r²SCAN predicts that Mn3LiO6 (space group C2/c, monoclinic) has a net magnetic moment of 0.00 μB per atom.
r2SCANh predicts that Pb2ZrTiO6 (space group R3m) has a net magnetic moment of 0.00 μB per atom.
r2SCAN+U predicts that Mo3Fe2O12 (space group P-1, triclinic) has a net magnetic moment of 0.00 μB per atom.
r²SCAN predicts that AgMnSnSe4 (space group Imma) has a net magnetic moment of 0.56 μB per atom.
r²SCAN gives MoMnP (space group Pnma) a net magnetic moment of 0.00 μB per atom.
r²SCAN predicts that La3ScAlS7 (space group P63) (remark: the magnetic order is undecided) has a net magnetic moment of 0.05 μB per atom.
r²SCAN predicts that CoFeP2 (space group P2_1/c, monoclinic) has a net magnetic moment of 0.00 μB per atom.
r²SCAN gives Y8Ge5Se (space group I-4) a net magnetic moment of 0.14 μB per atom.
GGA-PBEsol gives NbTiO4 (space group I-4m2, tetragonal) (+2% uniaxial strain along [001], other dimensions held) a net magnetic moment of 0.11 μB per atom.
r2SCAN+rVV10 predicts that EuBaI2F2 (space group P4mm, tetragonal) has a net magnetic moment of 1.17 μB per atom.
r2SCAN+rVV10 gives Ag2Fe3HfAs4 (space group Pm, monoclinic) a net magnetic moment of 0.00 μB per atom.
r²SCAN gives Mn4ZrSi2 (space group P4_2/mnm, tetragonal) a net magnetic moment of 0.00 μB per atom.
r2SCAN+U predicts that Al3GaO6 (space group R3, rhombohedral) has a net magnetic moment of 0.00 μB per atom.
r²SCAN gives IrSi64 (space group R-3m) a net magnetic moment of 0.00 μB per atom.
r2SCAN+U gives V4O9 (space group Pnma, orthorhombic) a net magnetic moment of 0.15 μB per atom.
r2SCAN+rVV10 gives ScFeSe3 (space group I4_1/amd, tetragonal) a net magnetic moment of 0.00 μB per atom.
GGA-PBEsol predicts that Ni6CrGe (space group P4/mmm, tetragonal) has a net magnetic moment of 0.23 μB per atom.
TASK predicts that CrAgP2S6 (space group P2/c, monoclinic) (remark: not the ground state) has a net magnetic moment of 0.30 μB per atom.
r²SCAN gives Sc3Zn (space group Pm-3m) (remark: the magnetic order is undecided) a net magnetic moment of 0.25 μB per atom.
rev-vdW-DF2 predicts that NdS3 (space group Cmcm, orthorhombic) has a net magnetic moment of 0.72 μB per atom.
r2SCANh gives TiMg4N4 (space group P-1, triclinic) a net magnetic moment of 0.00 μB per atom.
r2SCANh gives Al2SiSe (space group I-42d, tetragonal) a net magnetic moment of 0.00 μB per atom.
r2SCAN+rVV10 predicts that CrSbSe3 (space group Pnma, orthorhombic) has a net magnetic moment of 0.60 μB per atom. In experiments on it, the net moment is 0.6 μB/atom (at 1.8 K, by magnetometry, on a polycrystal).
GGA-PBEsol predicts that Pt4CoGe3 (space group I4/mmm, tetragonal) has a net magnetic moment of 0.00 μB per atom.
r²SCAN gives Ti3Sc5N8 (space group R-3m, rhombohedral) a net magnetic moment of 0.00 μB per atom.
r2SCAN+U gives AgV(SO4)2 (space group R-3) a net magnetic moment of 0.17 μB per atom.
r2SCAN+U gives PuAuK2O6 (space group I4/mmm, tetragonal) a net magnetic moment of 0.00 μB per atom.
r2SCAN+U predicts that NaNiS2O8 (space group C2/m, monoclinic) has a net magnetic moment of 0.08 μB per atom.
r2SCAN+rVV10 gives In3Se4S (space group Cm) a net magnetic moment of 0.00 μB per atom.
GGA-PBEsol predicts that Cu3MnSc4 (space group Pmmm, orthorhombic) has a net magnetic moment of 0.17 μB per atom.
r²SCAN predicts that Co12Hf2B7 (space group P-6, hexagonal) has a net magnetic moment of 0.00 μB per atom.
r²SCAN predicts that InSr3Ba6 (space group P2_1/m, monoclinic) has a net magnetic moment of 0.00 μB per atom.